DFT results

Within PBEsol, RbO3I (space group R3m, no. 160) is found to have a min. optical phonon freq. at Γ (imag. as negative) of 81.18 cm-1, a directionally averaged linear coefficient of thermal expansion (CTE) at 300 K of 38.90 ppm/°C, a linear thermal expansion coefficient perpendicular to the c axis at 300 K of 43.01 ppm/°C, a c-axis coefficient of thermal expansion (CTE) at 300 K of 30.66 ppm/°C, a Grüneisen parameter at 300 K of 1.626 and a C_p at 300 K of 110.05 J/(mol K).
TiTcSi (space group P-62m, no. 189) was studied in r2SCAN, harmonic, where its upper bound over lower bound of the lowest forbidden phonon frequency range (DFT-r2SCAN, 1 if there is none) equals 1.08, its zero-point energy (ZPE) calculated with r2SCAN equals 50.3 meV/atom and its vib. entropy (298 K, r2SCAN) equals 66.6 J/(mol K).
Within PET-OMAD-S (machine-learned potential), InBP2 (space group P3m1, no. 156) is found to have a min. optical phonon freq. at Γ (imag. as negative) of 94.91 cm-1, a directionally averaged linear coefficient of thermal expansion (CTE) at 300 K of 4.677 ppm/°C, a linear thermal expansion coefficient perpendicular to the c axis at 300 K of 4.725 ppm/°C, a c-axis coefficient of thermal expansion (CTE) at 300 K of 4.583 ppm/°C, a Grüneisen parameter at 300 K of 0.624 and a C_p at 300 K of 81.04 J/(mol K).
Within PBEsol, quasi-harmonic to first order, at constant pressure, with the electrons' part, if any, Sm2CdGe2 (space group P4/mbm, no. 127) is found to have a C_p at 300 K (PBEsol) of 124.5 J/(mol K).
Within PBEsol, BGaAs2 (space group P-4m2, no. 115) is found to have a min. optical phonon freq. at Γ (imag. as negative) of 107.8 cm-1, a directionally averaged linear coefficient of thermal expansion (CTE) at 300 K of 5.595 ppm/°C, a linear thermal expansion coefficient perpendicular to the c axis at 300 K of 5.260 ppm/°C, a c-axis coefficient of thermal expansion (CTE) at 300 K of 6.264 ppm/°C, a Grüneisen parameter at 300 K of 0.824 and a C_p at 300 K of 84.32 J/(mol K).
In3NP2 (space group P3m1, no. 156) was studied in PBEsol, where its min. optical phonon freq. at Γ (imag. as negative) equals 44.95 cm-1, its directionally averaged linear coefficient of thermal expansion (CTE) at 300 K equals 4.945 ppm/°C, its linear thermal expansion coefficient perpendicular to the c axis at 300 K equals 6.238 ppm/°C, its c-axis coefficient of thermal expansion (CTE) at 300 K equals 2.359 ppm/°C, its Grüneisen parameter at 300 K equals 0.681 and its C_p at 300 K equals 132.72 J/(mol K).
In experiments on OsO2 (P42/mnm), the linear thermal expansion coefficient is 0 10⁻⁶/K (rutile, along c, 298 K), the heat capacity is 57.09 J/(mol K) (tetragonal, 298 K) and the standard entropy is 12.4 cal/(mol K) (298 K). Within PBEsol, rutile osmium dioxide (OsO2) is found to have a min. optical phonon freq. at Γ (imag. as negative) of 153.2 cm-1, a directionally averaged linear coefficient of thermal expansion (CTE) at 300 K of 2.349 ppm/°C, a Grüneisen parameter at 300 K of 0.757, a C_p at 300 K of 54.63 J/(mol K) and an entropy at 298.15 K of 52.17 J/(mol K).
Within PBEsol, Li2RhIn (space group F-43m, no. 216) is found to have a min. optical phonon freq. at Γ (imag. as negative) of 166.1 cm-1, a directionally averaged linear coefficient of thermal expansion (CTE) at 300 K of 14.31 ppm/°C, a Grüneisen parameter at 300 K of 1.399, a C_p at 300 K of 90.92 J/(mol K) and an entropy at 298.15 K of 115.40 J/(mol K).
CuBe2InTe4 (space group I-4) was studied in PET-OMAD, harmonic (on a structure that the potential relaxed and DFT didn't), where its first phononic band gap edge ratio from a machine-learned interatomic potential (upper/lower, 1 when there is no gap) equals 1.07, its zero-point energy from a machine-learned potential equals 35.9 meV/atom, its harmonic lattice entropy at 298 K from ML force field phonons equals 283.2 J/(mol K) and its harmonic vibrational heat capacity at T = 298 K using a machine-learning force field (MLFF) equals 180.0 J/(mol K).
When HfB2 (P6/mmm) is measured, the linear thermal expansion coefficient is 5.7 10⁻⁶/K, the linear thermal expansion coefficient is 6.39 10⁻⁶/K (polycrystal, in the basal plane, 298 to 1023 K, high-temperature X-ray diffraction), the linear thermal expansion coefficient is 6 10⁻⁶/K (along c, 300 K, high-temperature X-ray powder diffraction) and the heat capacity is 50.1 J/(mol K). Within PET-OMAD-S (machine-learned potential), AlB2-type hafnium diboride (HfB2) (space group P6/mmm, no. 191) is found to have a min. optical phonon freq. at Γ (imag. as negative) of 417.0 cm-1, a directionally averaged linear coefficient of thermal expansion (CTE) at 300 K of 4.960 ppm/°C, a linear thermal expansion coefficient perpendicular to the c axis at 300 K of 2.984 ppm/°C, a c-axis coefficient of thermal expansion (CTE) at 300 K of 8.912 ppm/°C, a Grüneisen parameter at 300 K of 1.171 and a C_p at 300 K of 50.58 J/(mol K).
Experimentally, PtSn (P63/mmc) at ambient pressure has a heat capacity of 50.2 J/(mol K) (298.15 K). NiAs-type PtSn (at 4 gigapascals) was studied in PET-OMAD-S (machine-learned potential), where its min. optical phonon freq. at Γ (imag. as negative) equals 86.71 cm-1, its directionally averaged linear coefficient of thermal expansion (CTE) at 300 K equals 9.286 ppm/°C, its linear thermal expansion coefficient perpendicular to the c axis at 300 K equals 11.37 ppm/°C, its c-axis coefficient of thermal expansion (CTE) at 300 K equals 5.124 ppm/°C, its Grüneisen parameter at 300 K equals 2.103 and its C_p at 300 K equals 49.06 J/(mol K).
Within r2SCAN+rVV10, harmonic, SrAs3 (space group C2/m) is found to have an upper bound over lower bound of the lowest forbidden phonon frequency range (DFT-r2SCAN, 1 if there is none) of 1.19, a zero-point energy (ZPE) calculated with r2SCAN of 26.6 meV/atom and a vib. entropy (298 K, r2SCAN) of 151.2 J/(mol K).